| formula | symmetry | system | method | remark | result | experimental value |
|---|---|---|---|---|---|---|
| monoclinic AgBa4Ge | C2/c, monoclinic | - | r²SCAN | - | Drude plasma energy ħΩ_p 1.52 eV; root-mean-square Fermi velocity 2.40 ×10⁵ m/s; bulk resistivity × electron mean free path 55.8 ×10⁻¹⁶ Ω m²; minimum plasma frequency 0.91 eV; largest principal value of ωp 1.97 eV; figure of merit ρλ along the optimal transport axis 36.4 ×10⁻¹⁶ Ω m² | - |
| orthorhombic K2H5B | Imm2, orthorhombic | - | r2SCAN shifted to the HSE06 gap | - | refractive index n (λ → ∞) 1.59; electronic dielectric constant 2.53; optical constant n at 589 nm 1.62; birefringence in the long-wavelength limit 0.006; Δn(589 nm) 0.010; Abbe value 26 | - |
| tetragonal Ir2Ta2La (001) surface | I4/mmm, tetragonal | - | r²SCAN | - | surface energy 1.64 J m-2 | - |
| cubic InWBa2O6 | Fm-3m, cubic | Cs on the Ba site (Cs_{Ba}), 1 in 8 | r2SCAN+D3(BJ)-ATM | - | energy of substitution 1.63 eV | - |
| orthorhombic InMg2Sr5 | Pbam, orthorhombic | - | r²SCAN | - | Drude plasma energy ħΩ_p 2.20 eV; root-mean-square Fermi velocity 3.16 ×10⁵ m/s; bulk resistivity × electron mean free path 34.2 ×10⁻¹⁶ Ω m²; minimum plasma frequency 2.01 eV; largest principal value of ωp 2.49 eV; figure of merit ρλ along the optimal transport axis 27.8 ×10⁻¹⁶ Ω m² | - |
| trigonal TiSc2Na2KSe6 | P-3m1, trigonal | - | r²SCAN | - | calculated density 4.12 g cm⁻³; cohesive energy per atom 4.27 eV/atom | - |
| trigonal Tc2HgLaO8 | P-3m1, trigonal | - | r2SCAN+rVV10 | - | principal component of the electric field gradient at the lanthanum site 10.6 ×10²¹ V/m²; La quadrupolar asymmetry parameter ηQ 0.00; abs(CQ) for La 52.8 MHz; highest-frequency La NQR line 11.3 MHz; Tc quadrupolar asymmetry parameter ηQ 0.00 | - |
| tetragonal Fe5Se4 | I4/m, tetragonal | - | r²SCAN | - | mean Bader charge on iron atoms 0.62 e; mean Bader charge on selenium atoms -0.78 e | - |
| tetragonal PuNiK2O6 | I4/mmm, tetragonal | - | r2SCAN+U | - | absolute value of the spin moment μS at the Ni site (SOC included) 1.16 μ_B; absolute value of the spin moment μS at the Pu site (SOC included) 1.12 μ_B; total spin moment M_spin with spin–orbit coupling (SOC) 2.01 μB per formula unit | - |
| tetragonal Ru5Ta3B2 | P4/mbm, tetragonal | holes | r2SCAN+SOC | The undoped crystal's own electrons and holes change the coefficient by 10 μV/K or more up to 10²¹ per cm³ at 300 K, up to 10²¹ at 600 K and up to 10²¹ at 900 K, and the second set's often at heavier doping and lower temperature too. Those values, of which some even have their sign reversed, hang on the overlap, and on giving electrons and holes the same relaxation time. r2SCAN can close a real gap. HSE06 gives these bands no gap | Seebeck coefficient at 900 K and a carrier concentration of 1e+18 cm⁻³ -7 μV K⁻¹; Seebeck coefficient at 900 K and a carrier concentration of 1e+19 cm⁻³ -7 μV K⁻¹; Seebeck coefficient at 900 K and a carrier concentration of 1e+20 cm⁻³ -7 μV K⁻¹; Seebeck coefficient at 900 K and a carrier concentration of 1e+21 cm⁻³ -5 μV K⁻¹ | - |
| tetragonal LaKTe4 | P4/nbm, tetragonal | - | r2SCAN+rVV10 shifted to the HSE06 gap | - | calculated optical absorption onset relative to Eg 0.94 eV; direct absorption onset at α = 10 μm⁻¹ 2.13 eV; α at 589 nm (direct transitions only) 5.6 per μm; theoretical maximum power conversion efficiency of a 0.5 μm thick solar cell from direct absorption 10.4 % | - |
| Ta5Nb6Pd | Immm | - | r²SCAN | - | principal component of the electric field gradient at the palladium site -1.04 ×10²¹ V/m²; Pd quadrupolar asymmetry parameter ηQ 0.26; abs(CQ) for Pd 16.5 MHz; highest-frequency Pd NQR line 4.90 MHz | - |
| farringtonite-type MgCo2P2O8 | - | at 600 K | r2SCAN+U | - | Λ_median of heat-carrying phonons 9.0 nm; κ-weighted median phonon speed 2.9 km s⁻¹; median phonon scattering time for heat-carrying modes 2.9 ps | - |
| NaNd(SO4)2 | P-1 | - | HSE | - | electronic dielectric constant 2.62; refractive index n 1.62; optical anisotropy Δn 0.051; sub-bandgap reflectance 0.056; electronic part of the polarisability (αel) 12.8 Å³ per formula unit | - |
| cubic LuSr2PO6 | Fm-3m, cubic | started as C2/m | GGA-PBEsol | - | min. optical phonon freq. at Γ (imag. as negative) 51.64 cm^-1; direction-averaged optical dielectric constant 4.157; orientationally averaged refractive index in the long-wavelength limit 2.039; extraordinary minus ordinary refractive index 0.000 | - |
| orthorhombic lithium metagermanate (Li2GeO3) | Cmc21, orthorhombic | - | r2SCAN+D3 | - | lattice constant a 9.529 Å; b 5.413 Å; lattice parameter c 4.824 Å | a = 9.634, b = 5.481, c = 4.843 Å (diffraction, on the paper's own axes) |